{"formula": "tetragonal PtRh2Mg5", "sg": "P4/mmm", "xc": "r2SCAN", "ρ [g cm⁻³]": 6.56, "atomization energy per atom [eV/atom]": 3.66, "density of states at the Fermi level [per eV per atom]": 0.356}
{"formula": "tetragonal TcO3 (technetium trioxide)", "sg": "P4/nmm", "xc": "r2SCAN", "net magnetization [Bohr magnetons per atom]": 0.00}
{"formula": "orthorhombic VB (vanadium monoboride)", "sg": "Cmcm", "case": "on the lattice of TaB", "xc": "PBEsol", "N(E) within ~0.2 eV of E_F [states/eV per atom]": 0.428, "Fermi velocity averaged over the Fermi surface [10⁵ m/s]": 3.033, "directionally averaged bare plasma frequency [eV]": 3.392, "orientationally averaged ρλ figure of merit [10⁻¹⁶ Ω m²]": 14.60}
{"formula": "ZnO", "sg": "F-43m", "case": "-2% biaxial strain in the (001) plane", "xc": "WC", "hole effective mass (harmonic mean over directions) [m_e]": 0.326, "energy relative to the unstrained structure [meV atom⁻¹]": 3.095, "average of the two in-plane principal stresses (tension taken as positive) [GPa]": -2.126, "lab value": "unstrained ZnO (P63mc): hole mass 0.59 m_e (overall value)"}
{"formula": "hexagonal NbScN2", "sg": "P63/mmc", "xc": "r2SCAN", "V/N [A^3/atom]": 10.8}
{"formula": "orthorhombic Na5CsAs2", "sg": "Immm", "xc": "r²SCAN+rVV10", "ρ [g cm⁻³]": 2.54, "energy relative to competing phases [meV atom⁻¹]": 33, "atomization energy per atom [eV/atom]": 2.07}
{"formula": "hexagonal CaNa4CS", "sg": "P-6m2", "xc": "SevenNet-l3i5 (machine-learned potential)", "lowest q = 0 optical phonon frequency ν_opt (minus sign if imaginary) [1/cm]": 70.04}
{"formula": "monoclinic NiTe2 (nickel ditelluride)", "sg": "C2/c", "case": "no spin", "xc": "r²SCAN+rVV10", "calculated band gap [eV]": 0.30, "lab value": "NiTe2 (P-3m1): band gap 0 eV (a metal, no gap)"}